At the r2SCAN+rVV10 level, NiTa₂O₄Se₂ (Amm2) shows a theoretical band gap of 0.36 eV.
At the hybrid DFT (HSE06) level, berlinite (AlPO4) (P3221) shows a theoretical band gap of 7.81 eV. As measured, AlPO4 (phase not stated) has an optical gap of 8.1 eV.
According to AM05, SnPd (P6₃/mmc) has a theoretical band gap of 0.00 eV. In the lab, SnPd (B31, Pnma) shows a band gap of 0 eV (a metal, no gap).
According to hybrid DFT (HSE06), TiSn2O4 (P42/mbc) has a theoretical band gap of 1.96 eV. Experiment gives it an optical gap of 1.5 eV (roughly, the onset of the photovoltage, at an unstated temperature, by surface photovoltage spectroscopy, on a powder).
According to rMGGAC, GaInTe₃ (Cmc2₁) has a theoretical band gap of 1.20 eV.
At the DD-r2SCANH level, SrO₂ (strontium dioxide) (Immm) (ε_[100] = -1%, uniaxial) shows a theoretical band gap of 5.92 eV.
At the HSEsol level, a (110) film of CaLaS2 (about 12 Å thick ({100} on the underlying cubic axes)) shows a theoretical band gap of 0.00 eV.
At the hybrid DFT (HSE06) level, Ag3TaTe2Se2 (F-43m) shows a theoretical band gap of 2.10 eV.
According to hybrid DFT (HSE06), Au₆ScY (Pmm2) has a theoretical band gap of 0.00 eV.
According to DFT (r2SCAN), Tl8HfMo6O24 (C2/m) has a theoretical band gap of 3.68 eV.
At the DFT (r2SCAN) level, Sr₂HCl₂F (P4̄m2) shows a theoretical band gap of 4.91 eV.
At the hybrid DFT (HSE06) level, ordered Rb₁.₅K₀.₅RuO₄ (P3̄m1) shows a theoretical band gap of 2.63 eV.
According to hybrid DFT (HSE06), K2TeSe2 (Cmc21) has a theoretical band gap of 1.28 eV.
According to PBEsol+DMFT, Mo₂W₃Ta₂ (R3̄m) has a theoretical band gap of 0.00 eV.
At the hybrid DFT (HSE06) level, Cs3Sr2CaCl9 (P-3m1) shows a theoretical band gap of 6.54 eV.
According to DFT-LDA, CoZrGe (P4/nmm) has a theoretical band gap of 0.00 eV.
According to hybrid DFT (HSE06), Sm₂NdK₃O₆ (C2/m) (remark: 4f levels left out) has a theoretical band gap of 5.23 eV.
At the r2SCAN+rVV10 level, PtLa₇Br₁₂ (R3̄) shows a theoretical band gap of 0.00 eV.
At the r2SCAN+SOC level, ordered Ga₀.₂₅In₀.₇₅P₀.₅Sb₀.₅ (Amm2) (remark: doubtful: so small a gap may close between the k-points) shows a theoretical band gap of 0.02 eV.
At the r2SCAN+rVV10 level, Pb₃Fe₂Mn (Cmmm) shows a theoretical band gap of 0.00 eV.
According to hybrid DFT (HSE06), Be₄CdTe₅ (P4̄m2) has a theoretical band gap of 2.38 eV.
According to hybrid DFT (HSE06), TlPmMgBr6 (P-31c) (remark: 4f levels left out) has a theoretical band gap of 4.29 eV.
According to hybrid DFT (HSE06), CH4N3Rb (Pnma) has a theoretical band gap of 5.41 eV.
At the hybrid DFT (HSE06) level, CrBa₂O₄ (P2₁/c) shows a theoretical band gap of 3.42 eV.
At the hybrid DFT (HSE06) level, AcRb₂F₆ (Immm) shows a theoretical band gap of 0.37 eV.
According to hybrid DFT (HSE06), TlAsO₃ (P2₁) has a theoretical band gap of 4.20 eV.
According to hybrid DFT (HSE06), MnPdBr6 (C2/m) has a theoretical band gap of 1.02 eV.
At the hybrid DFT (HSE06) level, PuKRb₂Cl₆ (P2₁/c) shows a theoretical band gap of 3.74 eV.
According to hybrid DFT (HSE06), Ba3Sr5Cu4Co4O24 (Cm) has a theoretical band gap of 0.00 eV.
At the hybrid DFT (HSE06) level, Cd2Hg3S2Se3 (Cm) (-3.6% biaxial strain in the (100) plane) shows a theoretical band gap of 0.57 eV.
At the DD-RSH-CAM with spin-orbit coupling level, GaN₅O₁₄ (I4̄) shows a theoretical band gap of 7.48 eV.
At the hybrid DFT (HSE06) level, CsNH₄O (C2/m) shows a theoretical band gap of 5.49 eV.